- Ca3Al2O6 (Pa-3, 298 K): formation enthalpy (lab-measured) -3590 kJ/mol
- PbTe (Fm-3m, at 298 K): formation enthalpy (lab-measured) -70.6 kJ/mol
- NbSi2 (P6222, powder, 298 K): formation enthalpy (lab-measured) -161.1 kJ/mol
- CH2N4 (P1): formation enthalpy (lab-measured) 236 kJ/mol
- AmCl3 (P63/m): formation enthalpy (lab-measured) -978 kJ/mol
- Zr5Sn3 (P63/mcm): formation enthalpy (lab-measured) -569.6 kJ/mol
- PtSc (Pm-3m): formation enthalpy (lab-measured) -209.6 kJ/mol
- BaUO4 (Pbcm): formation enthalpy (lab-measured) -1994 kJ/mol
- ErBi (Fm-3m, powder, 300 K): formation enthalpy (lab-measured) -180 kJ/mol
- Pu3Ga (Pm-3m): formation enthalpy (lab-measured) -158.2 kJ/mol
- LaS (Fm-3m, 298 K): formation enthalpy (lab-measured) -455 kJ/mol
- FeClO (Pmmn, powder, 298 K): formation enthalpy (lab-measured) -414.2 kJ/mol